Calculated properties

[r²SCAN] intermetallic Sc4MgIn5 [P4/mmm, no. 123]: electric field gradient Vzz at Mg = -0.01 ×10²¹ V/m²
[r2SCAN+rVV10] potassium cerium promethium selenide K3CePm2Se6 [C2/m, no. 12]: average Bader charge of K = 0.80 e, average Bader charge of Ce = 1.81 e, average Bader charge of Pm = 1.89 e, average Bader charge of Se = -1.33 e
[r2SCAN+rVV10 and r2SCAN] CdIn2Se4 [I-42m]: wavenumber of the most intense Raman band = 133 cm-1, area percentage of the strongest Raman peak = 49, Raman scattering efficiency of the most intense mode = 4500 ×10⁻⁹ per cm per sr, total Raman scattering efficiency = 9100 ×10⁻⁹ per cm per sr, average high-frequency dielectric constant ε∞ = 6.80
[HSE] half-Heusler AsIrTi [F-43m, no. 216], under 8 GPa pressure: calculated smallest valence-to-conduction band gap at the same k-point = 1.988 eV
[r2SCAN+U shifted to the HSE06 gap] zinc manganese oxide Zn3Mn9O16 [P-4m2, no. 115]: static refractive index n(0) = 2.13, optical dielectric constant = 4.54, optical constant n at 589 nm = 2.22, birefringence Δn at long wavelengths = 0.289, optical anisotropy Δn (589 nm) = 0.309, νd = 14
[PET-OMat-S (machine-learned potential)] Cu2Se3Si [Cmc21, no. 36]: bulk modulus K = 65 GPa
[OFR2] intermetallic NiSn [P63/mmc, no. 194], +0.75% uniaxial strain parallel to [0001]: N(E) within ~0.2 eV of EF = 0.520 states/eV per atom, mean carrier speed at the Fermi energy = 7.000 10⁵ m/s, E(ε) − E(0) = 0.363 meV per atom, axial stress under uniaxial loading (tensile positive) = 1.044 GPa
[r²SCAN] Li4GeO4 (lithium orthogermanate) [Cmcm, no. 63], at T = 600 K: κL ∥ a (within one 100 nm grain) = 4.0 W/m·K, lattice thermal conductivity along the b axis within a single 100 nm grain = 3.6 W/m·K, intragranular κ_lat along the c axis (grain size 100 nm) = 4.8 W/m·K
[r²SCAN] PbO2 [P21/c]: shear modulus of elasticity = 48 GPa, Young's modulus E = 127 GPa
[r2SCAN+rVV10] C18H18SiSn [P-1, no. 2]: electric field gradient Vzz at Sn = 2.81 ×10²¹ V/m², quadrupole asymmetry parameter for tin = 0.76, electric field gradient Vzz at Si = 1.11 ×10²¹ V/m², quadrupole asymmetry parameter for silicon = 0.89
[r²SCAN] YZrPb [P4/nmm]: electric field gradient Vzz at Y = -3.82 ×10²¹ V/m², quadrupole asymmetry parameter for yttrium = 0.02, electric field gradient Vzz at Zr = 0.61 ×10²¹ V/m², quadrupole asymmetry parameter for zirconium = 0.12, magnitude of e²qQ/h at the Zr site = 2.61 MHz, highest pure quadrupole resonance frequency of zirconium = 0.782 MHz
[r²SCAN] As4Cu3K2O12 [C2/m, no. 12]: bulk modulus K = 49 GPa
[r2SCAN+rVV10] BaYb2Sb2 [P-3m1]: electronic DOS at the Fermi energy = 0.90 per eV per atom
[r²SCAN] intermetallic Nb2RuPtSn2 [I-42d, no. 122]: root-mean-square displacement of niobium along the c axis at 298 K = 0.060 Å, rms thermal displacement of Nb atoms normal to the c axis at 298 K = 0.061 Å, root-mean-square displacement of ruthenium along the c axis at 298 K = 0.060 Å, rms thermal displacement of Ru atoms normal to the c axis at 298 K = 0.061 Å, root-mean-square displacement of platinum along the c axis at 298 K = 0.062 Å, rms thermal displacement of Pt atoms normal to the c axis at 298 K = 0.062 Å
[r²SCAN] Ca4SbS2Cl [I4/mmm]: harmonic mean of the directional hole effective masses = 0.454 m₀, GH = 31.63 GPa, VRH Young's modulus = 77.35 GPa, elastic constant C11 = 109.2 GPa, elastic constant C12 = 18.31 GPa
[r²SCAN] Cu2S3Si [Cmc21, no. 36]: F_vib(50 K) = 45 meV per atom, F_vib(100 K) = 42 meV per atom, F_vib(200 K) = 27 meV per atom, F_vib(298 K) = 3 meV per atom, F_vib(600 K) = -112 meV per atom, F_vib(1000 K) = -321 meV per atom
[r²SCAN] O4Pr4Se3 [Amm2, no. 38], at T = 300 K: median mean free path of heat-carrying phonons = 22 nm, median velocity of the phonons responsible for heat conduction = 2.2 km s⁻¹, median τph (heat carriers) = 11 ps
[r2SCAN+rVV10] CmHCl2 [R3m, no. 160]: energy above the convex hull = 0.0 meV per atom, energy of cohesion = 4.28 eV/atom, density = 6.41 g/cc, total moment μ_tot = 0.00 μB per formula unit, heat of formation with spin-orbit effects included = -1.983 eV/atom
[r²SCAN] SnSiGe2 [R3m], at 1 GPa: volume per atom = 24.5 Å³ per atom
[MS2] GaHNaP [P3m1, no. 156]: calculated band gap Eg = 2.20 eV
[r2SCAN+rVV10] C14H13BClF2N3O [P-1, no. 2]: energy above the convex hull = 240 meV per atom, energy of cohesion = 5.08 eV/atom, density = 1.64 g/cc
[r2SCAN+rVV10] C26H29HgNO3 [P1, no. 1]: formation energy from the elements = -0.09 eV/atom
[r2SCAN+rVV10] Sb(SO4)(OH)·H2O [P21/c, no. 14]: magnitude of e²qQ/h at the S site = 6.17 MHz, highest pure quadrupole resonance frequency of sulfur = 3.23 MHz
[r2SCAN+rVV10] ordered Hg0.25Zn0.75Te [Pmn21, no. 31]: nearest-neighbour Zn–Te distance = 2.62 Å, nearest-neighbour Hg–Te distance = 2.81 Å
[GGA-PBEsol] LiBa2RuO6 [Fm-3m], Ni substituting for Li, 1 in 4: N(E) within ~0.4 eV of EF = 0.516 states/eV per atom, near-EF spin polarization = 15.85 %, total magnetic moment per cell = 4.404 μB, maximum atom-resolved spin moment = 1.651 μB
[HSE] ErCrO3 (erbium orthochromite) [Pnma, no. 62] (remark: 4f levels left out): calculated band gap Eg = 4.44 eV [measured: band gap 3.28 eV (powder, UV-Vis diffuse reflectance)]
[r2SCAN+rVV10] CdS (cadmium monosulfide) [R3m, no. 160]: energy above the convex hull = 0.0 meV per atom, energy of cohesion = 2.99 eV/atom, density = 4.79 g/cc [measured: CdS (P63mc): cohesive energy 131.6 kcal/mol; CdS (phase not stated): density 4.82 g/cm³ (single crystal, hexagonal, class 6mm)]
[MS-B86bl] intermetallic TaPt2 [Cmcm, no. 63]: formation energy from the elements = -0.79 eV/atom
[r2SCAN+rVV10] Ge5P6Se18Sr [Pc, no. 7]: density = 4.48 g/cc, energy above the convex hull of competing phases = 51 meV per atom, energy of cohesion = 3.39 eV/atom
[WC] cesium sodium mercury telluride CsNaHgTe2 [I-4m2, no. 119]: elastic constant C13 = 11.88 GPa, elastic constant C33 = 25.24 GPa, elastic constant C44 = 9.53 GPa, Poisson's ratio (Voigt–Reuss–Hill average) = 0.266, isotropic aggregate VP = 2.357 km s⁻¹, aggregate shear-wave velocity VS = 1.332 km s⁻¹
[r2SCAN+rVV10] non-crystalline (HfO2)0.606(Ta2O5)0.143(SiO2)0.251 (remark: a learned potential made the glass): density = 7.293 g/cc, elastic modulus = 107.979 GPa, mean cationic coordination number ⟨CN⟩ = 5.646, mean nearest-neighbour bond distance = 1.994 Å, formation energy = -3.346 eV/atom
[r2SCAN+rVV10] yttrium iron chloride Y7FeCl12 [R-3, no. 148]: largest magnetic moment from the spin density integrated over an atomic sphere = 0.45 μB